## indium(III) phosphide, +1.5% uniaxial strain along [001]
rev-vdW-DF2 results
computed band gap: 0.26 eV
measured: unstrained InP (F-43m): band gap = 1.42 eV

## Co1 Li1 Nb1 O6 Ti1 (space group R3, No. 146)
r²SCAN+U results
magnetic moment: 0.00 μB per atom

## Ag2 H1 Sr1 (space group P-6m2, No. 187)
r²SCAN results
density: 6.30 g/cm³
cohesive energy: 2.65 eV/atom
states at Fermi level: 0.253 per eV per atom

## α-zinc thioaluminate
derived from the RPA on formation and cohesion (on PBEsol's orbitals) results
formation energy per S atom by the RPA: -2.20 eV

## barium carbonate (space group R3m, No. 160), +1.5% uniaxial strain along [0001]
PBE+D3(BJ) results
volume: 15.3 Å³ per atom
measured: unstrained BaCO3 (Pnma): volume = 15.23 Å³/atom (298 K, diffraction)

## Nb1 O4 Ti1 (space group Cmmm, No. 65), +1.12% shear strain between [010] and [001]
r²SCAN results
density of states within about 0.2 eV of the Fermi level: 0.583 states/eV per atom

## Heusler HfPd2Al (space group Fm-3m)
GGA-PBEsol results
density of states within about 0.2 eV of the Fermi level: 0.588 states/eV per atom
mean Fermi velocity: 4.753 10⁵ m/s

## cassiterite (stannic oxide)
SevenNet-l3i5 (machine-learned potential) results
lowest optical phonon at the zone centre (negative if imaginary): 112.2 cm⁻¹

## Al4 Cu1 Pt1 (space group I422, No. 97), Si replacing Al (Si_{Al}), 1 in 16
GGA-PBEsol results
density of states within about 0.4 eV of the Fermi level: 0.348 states/eV per atom

## Br3 Sb1 Sr3 (space group Pm-3m, No. 221)
r²SCAN+rVV10 results
volume: 37.2 Å³ per atom

## antifluorite sodium telluride, at 4 GPa
GGA-PBE results
electron effective mass: 0.22 electron masses

## Ag1 Sb2 Sm1 (space group P4/nmm, No. 129)
GGA-PBEsol results
formation energy: -0.71 eV per atom

## molybdenum, at 7.5 GPa
r²SCAN results
volume: 15.3 Å³ per atom
measured: Mo (Im-3m) at ambient pressure: volume = 15.59 Å³/atom (diffraction)

## AuIn2 (space group Fm-3m), +3% biaxial strain in the (111) plane, other dimensions held
GGA-PBEsol results
lowest optical phonon at the zone centre (negative if imaginary): 99.28 cm⁻¹
resistivity from phonons at 300 K (in the basal plane): 8.736 μΩ cm
resistivity from phonons at 300 K (along c): 8.671 μΩ cm
electron-phonon coupling constant λ: 0.416
electrons' mean free path at 300 K: 14.04 nm
measured: unstrained AuIn2 (Fm-3m): resistivity = 6.3 μΩ cm (273 K)

## C4 Nb1 Ta3 (space group Cmmm, No. 65)
SevenNet-l3i5 (machine-learned potential) results
volume: 11.3 Å³ per atom

## Ga2 O8 Sr3 Ti1 (space group Pc, No. 7)
HSE results
computed least direct gap: 3.04 eV

## La3 N1 Y1 (space group Pm-3m, No. 221)
GGA-PBEsol results
phonon-limited resistivity at 300 K: 45.9 μΩ cm

## W2B2Se5S (space group P3m1)
HSE results
computed band gap: 1.78 eV

## rhombohedral graphite (carbon), nanosheet, 3 layers
rev-vdW-DF2 results
cleavage energy: 0.38 J/m²

## Cu1 Pd1 Pt2 Zn2 (space group P4/mmm, No. 123)
r²SCAN results
shear modulus: 39 GPa
Young's modulus: 109 GPa

## zinc-blende GaAs (space group F-43m), at 4 GPa
GGA-PBEsol results
hole mass (harmonic mean over directions): 0.106 m_e
shear modulus (Hill average): 44.79 GPa
Young's modulus (Hill average): 114.7 GPa
elastic constant C11: 127.1 GPa
elastic constant C12: 66.68 GPa
measured: GaAs (F-43m) at ambient pressure: hole mass = 0.5 m_e (298 K), shear modulus = 46.6 GPa, Young's modulus = 119 GPa (single crystal); GaAs (cubic, F-43m) at ambient pressure: C12 = 53.8 GPa (single crystal); GaAs (zincblende, F-43m) at ambient pressure: C11 = 118.77 GPa (single crystal, 298 K, adiabatic)

## F12 Mn5 Na2 (space group P1, No. 1)
r²SCAN results
largest atomic moment: 4.21 μB
magnetisation: 0.00 T
lead of parallel spins over the best other order: -16.2 meV per magnetic atom

## Cu1 Li1 Pd2 (space group Fm-3m, No. 225)
GGA-PBE results
density: 8.67 g/cm³
energy above competing phases: -15 meV/atom
cohesive energy: 3.43 eV/atom
states at Fermi level: 0.40 per eV per atom

## As1 H2 K1 (space group C2, No. 5)
r²SCAN+rVV10 results
formation energy: -0.30 eV per atom